Tl2Cu2HfS4 (space group C2/m) by r²SCAN => Cu–S nearest-neighbor distance 2.29 Å, Hf–S nearest-neighbor distance 2.58 Å, Tl–S nearest-neighbor distance 3.12 Å
AcLi2PO (space group Cmcm) by r²SCAN => m*_DOS (electrons) 0.66 m0, effective density of states in the conduction band at 300 K 1.3e+19 cm⁻³, ΔE to next CB 2.05 eV, hole effective mass 0.56 m0, mdh* 0.91 m0, VB effective density of states at 300 K 2.2e+19 cm⁻³
SnSb4O12 (space group I4/mmm) by r²SCAN => ⟨q_Bader⟩(Sn) 2.55 e, ⟨q_Bader⟩(Sb) 3.16 e, ⟨q_Bader⟩(O) -1.27 e
Sn23Fe6 (space group Fm-3m) by r²SCAN => D(EF) with spin-orbit interaction 0.55 per eV per atom
indium bismuthide (space group P2/m), P2/m order with 50% unlike pairs by r²SCAN => volume per atom 30.1 Å3/atom; vs observed: InBi (P4/nmm): volume = 29.88 Å³/atom (diffraction)
Mn2LiRbBr6 (space group C2/c) by r2SCAN+U+rVV10 => formation energy relative to the convex hull 97 meV/atom, calculated density 3.46 g/cm³
AgPd4La2Si3 (space group P-4m2) by r²SCAN => width of the energy range where the principal components of Re ε differ in sign 0.00 eV, ⟨ε2^inter⟩ (800–2500 nm) 32
WIn6O12 (space group R-3), In-site Cr by DD-RSH-CAM => transition level ε(3+/2+) measured from the VBM 1.01 eV, transition level ε(3+/2+) measured down from the CBM 3.68 eV, transition level ε(2+/+) measured from the VBM 1.27 eV, transition level ε(2+/+) measured down from the CBM 3.42 eV, transition level ε(+/0) measured from the VBM 1.67 eV, transition level ε(+/0) measured down from the CBM 3.03 eV
Al5Ag (space group Pmmm) by r²SCAN => interband imaginary permittivity ε″ at 3 eV 11, interband imaginary permittivity ε″ at 5 eV 2.0
OsNa3H7 (space group P42/mnm) by r²SCAN => Os–H nearest-neighbor distance 1.65 Å, Na–H nearest-neighbor distance 2.18 Å
Ti4Lu2O11 (space group C2/c), O self-interstitial by r2SCAN with HSE06 band edges (remark: further charges may be stable) => emission FWHM at 300 K for electron capture in charge state +1 0.70 eV
ZnMg3Se4 (space group P-43m), Se self-interstitial, in the growth that favours it most by r2SCAN+rVV10 with HSE06 band edges => energy of defect formation with the Fermi level at the gap centre 1.51 eV
AlCoLa (space group C2/m) by r²SCAN => ρλ along the worst axis 33.2 ×10⁻¹⁶ Ω m²
cubic perovskite NiLaO3 by LAK (remark: doubtful: it includes the strain energy of another functional's geometry) => total energy with respect to the R-3c structure 19.59 meV/atom
Fe2Zn3 (space group I4/mmm) by PBEsol+DMFT at 600 K with a fixed double counting, paramagnetic => paramagnetic DMFT band gap 0.0 eV, largest DMFT instantaneous local moment m_inst along the spin quantisation axis 2.35 μB, largest long-lived local moment along one axis in paramagnetic DMFT 1.94 μB
InP/AlAs1−xSbx (x = 0.1875) heterojunction grown on InP(001) by HSE06 + spin-orbit coupling => ΔEc (AlAs0.8125Sb0.1875 relative to InP) 0.367 eV, ΔEv (InP relative to AlAs0.8125Sb0.1875) -0.260 eV, calculated band gap of InP 1.384 eV, calculated band gap of AlAs0.8125Sb0.1875 1.491 eV